| crystal | symmetry | system | theory | result | lab value |
|---|---|---|---|---|---|
| fluorite CdF2 | Fm-3m | - | PBEsol | mean linear thermal expansion coefficient at 300 K 17.48 10⁻⁶/K; heat capacity at constant pressure at 300 K 69.36 J/(mol K); entropy at 298.15 K 82.71 J/(mol K) | linear thermal expansion coefficient = 22 10⁻⁶/K (fluorite, single crystal, 295 K), heat capacity = 66.99 J/(mol K) (fluorite, 295 K), standard entropy = 77.4 J/(mol K) (single crystal, 298 K) |
| LiF | Fm-3m | at 15 GPa | PET-OMAD-S (machine-learned potential) | mean linear thermal expansion coefficient at 300 K 18.41 10⁻⁶/K; mean Grüneisen parameter at 300 K 1.578; heat capacity at constant pressure at 300 K 37.40 J/(mol K); entropy at 298.15 K 26.94 J/(mol K) | LiF (Fm-3m) at ambient pressure: linear thermal expansion coefficient = 34 10⁻⁶/K (from volume expansion, one third of beta), Grüneisen parameter = 1.58 (283 K), heat capacity = 41.8 J/(mol K) (300 K); LiF (cubic, Fm-3m) at ambient pressure: standard entropy = 35.9 J/(mol K) (298 K) |
| alpha-magnesium hydride (MgH2) | - | - | PBEsol | mean linear thermal expansion coefficient at 300 K 4.750 10⁻⁶/K; mean Grüneisen parameter at 300 K 0.363; heat capacity at constant pressure at 300 K 36.15 J/(mol K); entropy at 298.15 K 31.83 J/(mol K) | heat capacity = 35.4 J/(mol K) (298.15 K, evaluated compilation), standard entropy = 31.1 J/(mol K) (single crystal, 298 K) |
| rhombohedral Au₁₇Ba₂ | R3̄m, #166 | - | a learned potential, quasi-harmonic to first order, at constant pressure, on a structure that the potential relaxed and DFT didn't | heat capacity at constant pressure at 300 K by a learned potential 481 J/(mol K) | - |
| tetragonal CoH₅K₂ | P4/mmm, #123 | - | r2SCAN, harmonic | ratio of the lowest phonon gap's upper edge to its lower (1 if there is no gap) by r2SCAN 1.98; zero-point energy by r2SCAN 132.3 meV per atom; vibrational entropy at 298 K by r2SCAN 125.6 J/(mol K) | - |
| LiPb2O2Cl | Cm | - | r2SCAN+rVV10, harmonic, at constant volume | harmonic heat capacity at 298 K by r2SCAN 130.2 J/(mol K) | - |
| orthorhombic CdIn₃Pd₂ | Pmma, #51 | - | a learned potential, quasi-harmonic to first order, at constant pressure, on a structure that the potential relaxed and DFT didn't | heat capacity at constant pressure at 300 K by a learned potential 148.8 J/(mol K) | - |
| zinc blende beryllium oxide (BeO) | - | - | PBEsol, quasi-harmonic to first order, at constant pressure | heat capacity at constant pressure at 300 K by PBEsol 26.2 J/(mol K) | BeO (P63mc): heat capacity = 25.76 J/(mol K) (300 K) |
| cubic calcium (Ca) | Im3̄m, #229 | - | PBEsol, harmonic | vibrational entropy at 298 K by PBEsol 42.8 J/(mol K); harmonic heat capacity at 298 K by PBEsol 24.3 J/(mol K) | standard entropy = 41.6 J/(mol K) (II, 298 K), heat capacity = 26.3 J/(mol K) (II, 298 K) |
| cubic Ba₂HfO₆Ti | Fm3̄m, #225 | - | r2SCAN, harmonic, at constant volume | harmonic heat capacity at 298 K by r2SCAN 205 J/(mol K) | - |
| 3C-aluminum nitride (AlN) | - | - | PET-OMAD-S (machine-learned potential) | mean linear thermal expansion coefficient at 300 K 3.201 10⁻⁶/K; mean Grüneisen parameter at 300 K 0.765; heat capacity at constant pressure at 300 K 30.90 J/(mol K); entropy at 298.15 K 21.14 J/(mol K) | AlN (P63mc): heat capacity = 30.8 J/(mol K) (ceramic); AlN (hexagonal, P63mc): standard entropy = 20 J/(mol K) (298.15 K); AlN (wurtzite, P63mc): linear thermal expansion coefficient = 4.3 10⁻⁶/K (ceramic, 293 to 473 K, hot-pressed) |
| YNi2B2C | I4/mmm | - | PBEsol | lowest optical phonon at the zone centre (negative if imaginary) 137.9 cm⁻¹; mean linear thermal expansion coefficient at 300 K 7.015 10⁻⁶/K; mean Grüneisen parameter at 300 K 1.400; heat capacity at constant pressure at 300 K 115.14 J/(mol K); entropy at 298.15 K 115.38 J/(mol K) | - |
| LuIn3 | Pm-3m | - | PET-OMAD-S (machine-learned potential) | lowest optical phonon at the zone centre (negative if imaginary) 83.06 cm⁻¹; mean linear thermal expansion coefficient at 300 K 15.55 10⁻⁶/K; mean Grüneisen parameter at 300 K 1.669; heat capacity at constant pressure at 300 K 100.48 J/(mol K); entropy at 298.15 K 194.20 J/(mol K) | - |
| ScIr3B | Pm-3m | - | r2SCAN, harmonic, at constant volume | harmonic heat capacity at 298 K by r2SCAN 106.0 J/(mol K) | - |
| cubic nickel hydride (NiH) | Fm3̄m, #225 | - | PBE | mean linear thermal expansion coefficient at 300 K 18.55 10⁻⁶/K; mean Grüneisen parameter at 300 K 2.441; heat capacity at constant pressure at 300 K 36.76 J/(mol K); entropy at 298.15 K 35.86 J/(mol K) | - |
| trigonal Cd₂MgS₃ | P3m1, #156 | - | PBEsol | lowest optical phonon at the zone centre (negative if imaginary) 38.72 cm⁻¹; mean linear thermal expansion coefficient at 300 K 3.458 10⁻⁶/K; mean Grüneisen parameter at 300 K 0.397; heat capacity at constant pressure at 300 K 136.68 J/(mol K); entropy at 298.15 K 197.46 J/(mol K) | - |
| zinc blende beryllium selenide (BeSe) | F4̄3m, #216 | at 12 GPa | PBEsol | mean linear thermal expansion coefficient at 300 K 3.522 10⁻⁶/K; mean Grüneisen parameter at 300 K 0.645; heat capacity at constant pressure at 300 K 36.76 J/(mol K); entropy at 298.15 K 39.92 J/(mol K) | - |
| orthorhombic C₄O₇Ti₂ | Cmmm, #65 | - | PBEsol, harmonic, at constant volume | harmonic heat capacity at 298 K by PBEsol 200 J/(mol K) | - |
| orthorhombic CuK₂P | Cmcm, #63 | - | PBEsol, quasi-harmonic to first order, at constant pressure, with the electrons' part, if any | heat capacity at constant pressure at 300 K by PBEsol 98.4 J/(mol K) | - |
| cubic ClH₃K₄ | Pm3̄m, #221 | - | PET-OMAD-S (machine-learned potential) | mean linear thermal expansion coefficient at 300 K 13.91 10⁻⁶/K; mean Grüneisen parameter at 300 K 0.531; heat capacity at constant pressure at 300 K 170.88 J/(mol K); entropy at 298.15 K 256.56 J/(mol K) | - |
| cubic iron monosilicide (FeSi) | Pm3̄m, #221 | - | r2SCAN, harmonic | ratio of the lowest phonon gap's upper edge to its lower (1 if there is no gap) by r2SCAN 1; zero-point energy by r2SCAN 58.2 meV per atom; vibrational entropy at 298 K by r2SCAN 36.2 J/(mol K) | FeSi (P213): standard entropy = 11 cal/(mol K) (298 K) |
| α-lithium magnesium nitride (LiMgN) | F4̄3m, #216 | - | PET-OMAD-S (machine-learned potential) | lowest optical phonon at the zone centre (negative if imaginary) 440.8 cm⁻¹; mean linear thermal expansion coefficient at 300 K 13.33 10⁻⁶/K; mean Grüneisen parameter at 300 K 1.375; heat capacity at constant pressure at 300 K 55.59 J/(mol K); entropy at 298.15 K 42.09 J/(mol K) | - |
| orthorhombic AuScY | Pnma, #62 | - | PBEsol, quasi-harmonic to first order, at constant pressure, with the electrons' part, if any | heat capacity at constant pressure at 300 K by PBEsol 75.0 J/(mol K) | - |
| RbK3F4 | Pm-3m | - | PET-OMAD-S (machine-learned potential) | mean linear thermal expansion coefficient at 300 K 33.64 10⁻⁶/K; mean Grüneisen parameter at 300 K 1.592; heat capacity at constant pressure at 300 K 199.76 J/(mol K); entropy at 298.15 K 290.72 J/(mol K) | - |